According to MGGAC, NbTaO5 (space group Cm) has a calculated Eg^dir of 3.718 eV.
According to HSE06 hybrid DFT, ThCaRb2Te4 (space group P2/m) has a calculated Eg^dir of 2.029 eV.
At the DD-r2SCANH level, MgSr5S6 (space group C2/m) (-1.2% uniaxial strain along [010]) shows a calculated Eg^dir of 4.819 eV.
According to rVV10, HgAt2 (space group P42/nmc) (remark: doubtful: the gap is so narrow that the bands may be crossed or inverted) has a calculated Eg^dir of 0.047 eV.
At the r2SCAN50 level, Ga7InTe3Se5 (space group P3m1) (+3% biaxial strain in the (0001) plane, other dimensions held) shows a calculated Eg^dir of 2.785 eV.
According to r2SCAN meta-GGA, LiNa3B4C4 (space group P-6m2) has a calculated Eg^dir of 1.153 eV.
At the HISS level, HgCu2SiSTe2Se (space group Cm) (+2.4% shear strain between [001] and [010]) shows a calculated Eg^dir of 1.339 eV, a strain energy of 1.290 meV/atom and a τ_shear of 0.705 GPa.
At the mBJ level, ZnCdSSe (space group P3m1) (-2.4% biaxial strain in the (0001) plane, other dimensions held) shows a calculated Eg^dir of 2.644 eV. As measured, Cd0.5Zn0.5S0.5Se0.5 (wurtzite, P63mc) has a band gap of 2.43 eV (film, 300 K, optical transmission).
At the DD-r2SCANH level, Al4BaO7 (space group C2/c) shows a calculated Eg^dir of 7.356 eV.
According to DFT-LDA, orthorhombic BaSi2 (-3% uniaxial strain along [010]) has a calculated Eg^dir of 0.874 eV. Experiment gives BaSi2 (Pnma) a smallest direct gap of 1.39 eV (film, 500 nm, 295 K, direct absorption edge from photocurrent spectrum).
At the HSE06+D3(BJ) level, C2HgN2 (space group I-42d) (at 1 GPa) shows a calculated Eg^dir of 6.303 eV.
According to r2SCAN+D3(BJ), WS2 (space group P-6m2) (+0.75% biaxial strain in the (0001) plane) has a calculated Eg^dir of 1.808 eV. Experiment gives unstrained WS2 (P63/mmc) a smallest direct gap of 2.0 eV (300 K, A exciton transition energy, exciton binding not added).
According to M11-L, Na2SiSO6 (space group R3) has a calculated Eg^dir of 4.616 eV.
According to HSE06 hybrid DFT, a KBH4(100) slab (space group P42/nmc) (9.3 Å film) has a calculated Eg^dir of 6.493 eV.
At the GW (G0W0 from r2SCAN) level, SnTeS4 (space group P-1) shows a calculated Eg^dir of 1.536 eV.
At the mBJ level, Zn2Mg3Se2Te3 (space group Imm2) (on the lattice of Cd3Zn2Se2Te3) shows a calculated Eg^dir of 2.674 eV.
At the HSE12s level, BiNa2RbFr3As (space group P3m1) (on the lattice of Cs3RbNa2BiAs) shows a calculated Eg^dir of 0.383 eV.
According to r2SCAN+rVV10, a SnTa2O6(010) slab (space group C2/m) (7.7 Å film) has a calculated Eg^dir of 2.811 eV.
At the DD-r2SCANH level, SnLi2MgTe4 (space group I-4) (at 2 GPa) shows a calculated Eg^dir of 2.674 eV.
At the DD-RSH-CAM level, NaICl2 (space group P63/mmc) shows a calculated Eg^dir of 4.210 eV.
At the r2SCANh level, VLi3O4 (space group I-42m) shows a calculated Eg^dir of 5.401 eV. Experiment gives VLi3O4 (Pmn21) an optical gap of 3.87 eV (single crystal, UV-visible transmission edge).
According to GGA-PBEsol, GaAl3As2P2 (space group Pm) has a calculated Eg^dir of 1.321 eV.
At the r2SCAN meta-GGA level, a Sn3Y4La2O2(101) slab (space group I4/mmm) (9.1 Å film) (remark: doubtful: the gap is so narrow that the bands may be crossed or inverted) shows a calculated Eg^dir of 0.066 eV.
At the rVV10 level, W3SnS7Te (space group P3m1) (remark: doubtful: the gap is so narrow that the bands may be crossed or inverted) shows a calculated Eg^dir of 0.488 eV.